Calculated properties

Within r2SCAN, Ho2RhCu2 (P4/mbm) is found to have a crystal density of 10.06 g/cm^3, a formation energy with respect to competing phases of 178 meV atom⁻¹ and a Fermi-level density of states of 0.63 per eV per atom. Within MACE-MPA-0 (machine-learned potential), CsRbO6Br2 (R3m) (remark: doubtful: it relaxed to a cell whose proportions differ from the given one's by over 8%) is found to have an elastic-constant Debye temperature TD of 175.1 K. In the lab, Si (Fd-3m) at ambient pressure shows a volume of 20.02 Å³/atom (298 K, diffraction). diamond cubic elemental silicon (at a pressure of 4 GPa) was studied in spline MEAM (force field), where its cell volume per atom equals 19 Å³ per atom. half-Heusler MgPdSb was studied in PBEsol, where its DOS near EF (about ±0.2 eV) equals 0.408 states/eV per atom, its avg. Fermi velocity vF equals 8.222 10⁵ m/s, its Hill shear modulus equals 32.93 GPa, its E_VRH equals 88.20 GPa, its elastic constant C11 equals 129.8 GPa and its elastic constant C12 equals 72.17 GPa. Measurements on W (Im-3m) find a product of resistivity and mean free path of 10.1 10⁻¹⁶ Ω m² (film, by Fuchs' model, Fuchs-Sondheimer fit of resistivity against thickness). Measurements on unstrained W (Im-3m) find a plasma energy of 6.2 eV (295 K, Drude fit), a plasma energy of 6.41 eV (Drude fit by eye to infrared optical constants) and a plasma energy of 7 eV (infrared surface-wave interferometry). bcc wolfram (+1% isotropic strain within the (111) plane) was studied in LDA, where its DOS near EF (about ±0.2 eV) equals 0.472 states/eV per atom, its avg. Fermi velocity vF equals 8.213 10⁵ m/s, its directionally averaged bare plasma frequency equals 7.976 eV, its free-carrier plasma energy in the ab plane equals 7.931 eV, its free-carrier plasma energy in the c direction equals 8.064 eV and its orientationally averaged ρλ figure of merit equals 7.645 10⁻¹⁶ Ω m². AgC2N3 (silver(I) dicyanamide) (Cmcm) was studied in r2SCAN, of the electrons alone, where its birefringence δ equals 0.683 and its refraction index equals 1.964. MgV2B6 (R-3m) was studied in r2SCAN, where its shear modulus μ equals 242 GPa and its elastic modulus equals 546 GPa. Within LDA, Sn2Ge2SSeTe2 (Pm) (superlattice period 2 + 2) is found to have a bulk elastic modulus of 39 GPa.